Computed values

In the lab, Sc2O3 (Ia-3) shows a volume of 11.96 Å³/atom (diffraction).
Task: estimate the hybrid DFT (HSE06) result for C-type Sc2O3.
Answer: V/N 11.8 A^3/atom

Task: estimate the r2SCAN+rVV10 result for the NiSb(10-11)/TiGe2(111) interface.
Answer: work per unit area to separate the interface into two free surfaces 2.19 J/m2, shortest interfacial contact distance 2.28 Å and contact potential difference (CPD) 0.00426 eV

Q: What does DFT (LDA) give for La6Zr3O2 (I4/mmm)?
A: The DOS within ~0.4 eV of E_F is 1.353 states/eV per atom.

Task: estimate the DFT (r2SCAN) result for 2H-CuAlO2 (T = 600 K).
Answer: lattice thermal conductivity 26 W/(m·K), monoisotopic lattice thermal conductivity 26 W/(m·K), lattice thermal conductivity κ_L for 100 nm grains 17 W/(m·K), lattice thermal diffusivity α_L 6.9 mm²/s, volumetric specific heat at constant volume 3.79 MJ/(m³ K) and anharmonic phonon linewidth as a percentage of phonon frequency (weighted by heat capacity) 4.2

Experiment gives MnNiSi (Pnma) a net moment of 0.873 μB/atom.
Task: estimate the DFT (r2SCAN) result for MnNiSi (P-62m, hexagonal).
Answer: saturation magnetic polarisation J_s 1.05 T and electron spin polarisation at ε_F -16 %

Task: estimate the DFT (r2SCAN) result for the (0001) face of Mo6Co7 μ phase (top layer 3 Co, then Mo).
Answer: work function φ 5.05 eV

Q: What does r2SCAN with HSE06 band edges give for a fluorine dopant on an oxygen site in pre-perovskite PbTiO3 (I4/m, tetragonal) (8h site at (0.26, 0.55, 0), under the most favorable growth conditions for the defect) (remark: further charges may be stable)?
A: The defect formation energy at mid-gap is -0.43 eV.

Q: What does DFT-PBEsol give for the (10-10) face of Hf3Co2Zn3 (P-62m, hexagonal) (t_film = 5.8 Å)?
A: The DOS within ~0.2 eV of E_F is 0.788 states/eV per atom.

Task: estimate the r2SCAN+SOC result for holes in CuAu-ordered CuInTe2 (P-4m2) (remark: The undoped crystal's own electrons and holes change the coefficient by 10 μV/K or more up to 10¹⁸ per cm³ at 300 K, up to 10¹⁹ at 600 K and up to 10²⁰ at 900 K, and the second set's often at heavier doping and lower temperature too. Those values, of which some even have their sign reversed, hang on the gap, and on giving electrons and holes the same relaxation time. r2SCAN usually makes a gap too narrow. HSE06 gives these bands a gap of 0.63 eV).
Answer: Seebeck coefficient S at T = 900 K and doping concentration 1e+18 cm⁻³ -107 μV/K, Seebeck coefficient S at T = 900 K and doping concentration 1e+19 cm⁻³ -5 μV/K, Seebeck coefficient S at T = 900 K and doping concentration 1e+20 cm⁻³ 208 μV/K and Seebeck coefficient S at T = 900 K and doping concentration 1e+21 cm⁻³ 101 μV/K

Q: What does DFT (r2SCAN) give for NiGa5 (I4/mcm, tetragonal)?
A: The vibrational Helmholtz free energy at 50 K is 25 meV per atom, the vibrational Helmholtz free energy at 100 K is 20 meV per atom, the vibrational Helmholtz free energy at 200 K is -2 meV per atom, the vibrational Helmholtz free energy at 298 K is -36 meV per atom, the vibrational Helmholtz free energy at 600 K is -184 meV per atom and the vibrational Helmholtz free energy at 1000 K is -439 meV per atom.

Task: estimate the DFT (r2SCAN) result for a sheet of Ni5AlSe2.
Answer: DOS within ~0.4 eV of E_F 0.484 states/eV per atom

Task: estimate the DFT-PBEsol result for Ba2NI (R-3m, rhombohedral).
Answer: minimum optical phonon frequency ω_min at the Γ point (imaginary modes negative) 48.93 cm⁻¹

Q: What does hybrid DFT (HSE06) give for TlCoCl3 (P63/mmc)?
A: The optical dielectric constant is 3.71, the refr. index is 1.93, the birefringence is 0.025, the R (below E_g) is 0.100 and the electronic part of the polarisability (α_el) is 14.0 Å³ per formula unit.

When TaSe2 (P63/mmc) at ambient pressure is measured, the volume is 21.75 Å³/atom (diffraction).
Q: What does vdW-DF-cx give for 3R-TaSe2 (R3m, rhombohedral) (6 GPa)?
A: The V/N is 19.8 A^3/atom.

Q: What does r2SCAN+rVV10 give for Cd2AsBr (I-42d, tetragonal)?
A: The formation energy from the elements is -0.44 eV per atom.

Q: What does G0W0 from r2SCAN (with r2SCAN's spin-orbit coupling added) give for Ca3CdO4 (Pm-3m, cubic)?
A: The calculated G0W0+SOC direct band gap is 3.93 eV and the calculated offset of the smallest direct gap above the band gap in G0W0 with SOC is 0.93 eV.

Q: What does DFT (r2SCAN) give for the (10-17) face of Fe8Al3 (R-3m, rhombohedral)?
A: The specific surface energy is 2.20 J/m2.

Q: What does DFT (r2SCAN) give for MgCu2SnS4 (P-42m)?
A: The orientationally averaged effective hole mass (harmonic average) is 0.418 m_e.

Q: What does r2SCAN+rVV10 give for Sr3LaY3Te8 (R-3m)?
A: The average Bader charge of Sr is 1.43 e, the average Bader charge of La is 1.66 e, the average Bader charge of Y is 1.78 e and the average Bader charge of Te is -1.41 e.

Q: What does DFT (r2SCAN) give for Cd2BeS2Te (P3m1)?
A: The mass per unit volume is 4.781 g cm⁻³, the average nearest-neighbor distance is 2.455 Å, the lattice parameter along the a axis is 4.060 Å, the lattice parameter c is 10.35 Å and the mean distance between the beryllium site and the 4 closest atoms is 2.408 Å.

Task: estimate the DFT-PBEsol result for Ru2Mo2Si3Ge (P4mm, tetragonal).
Answer: DOS within ~0.2 eV of E_F 0.630 states/eV per atom

Task: estimate the r2SCAN+U result for BaMo2TcO9 (P-3m1).
Answer: mass per unit volume 5.46 g cm⁻³, energy above the lowest-energy combination of other phases 122 meV per atom and N(E_F) 0.09 per eV per atom

Task: estimate the r2SCAN+U result for Co3Al2Si3O12 (Ia-3d, cubic).
Answer: mean on-site force constant Φ_ii of Co 101 N/m, mean on-site force constant Φ_ii of Al 330 N/m, mean on-site force constant Φ_ii of Si 719 N/m and mean on-site force constant Φ_ii of O 313 N/m

Task: estimate the HSE06+D3 result for Mo (Im-3m).
Answer: total magnetic moment per atom 0.00 μB per atom

Task: estimate the DFT (r2SCAN) result for Ag2ZnSnS4 (I-4, tetragonal).
Answer: V/N 23.0 A^3/atom

Q: What does DFT (r2SCAN) give for Ga3Al2P5 (C2, monoclinic)?
A: The calculated minimum direct energy gap is 2.437 eV.

Task: estimate the r2SCAN+rVV10 result for the (11-28) face of WMoS4 (P-6m2, hexagonal).
Answer: specific surface energy 1.36 J/m2

Q: What does DFT (r2SCAN) give for In4GaSb4As (I-4m2, tetragonal)?
A: The C44 is 32.04 GPa, the ν (Hill average) is 0.281, the Vickers hardness predicted by an empirical model is 3.759 GPa, the aggregate compressional wave velocity V_P is 3.832 km s⁻¹, the transverse wave speed c_T in a polycrystalline solid is 2.116 km s⁻¹ and the θ_D from elastic constants is 219.8 K.

Task: estimate the r2SCAN, from the optical spectrum result for CuAlOTe (P4/nmm, tetragonal).
Answer: intraband plasma energy ħω_p 4.81 eV

Q: What does r2SCAN+rVV10 give for a-Si0.94Al0.06O0.34N1.08 (remark: a learned potential made the glass)?
A: The mass density ρ_m is 2.958 g cm⁻³, the modulus of elasticity is 224.926 GPa, the ⟨CN_cation⟩ is 4.000, the mean bond length ⟨d⟩ is 1.728 Å and the formation energy relative to the pure elements is -1.463 eV per atom.

Q: What does r2SCAN with HSE06 band edges give for a barium dopant on a rubidium site in RbZn(HSeO3)2Cl (P2/c, monoclinic) (growth conditions giving the lowest defect formation energy) (remark: further charges may be stable)?
A: The E_f(q = +1, E_F = E_VBM) is -1.86 eV.

Q: What does r2SCAN+U give for CaNiP2O7 (P-1, triclinic)?
A: The maximum spin moment within an atomic sphere is 1.74 μ_B.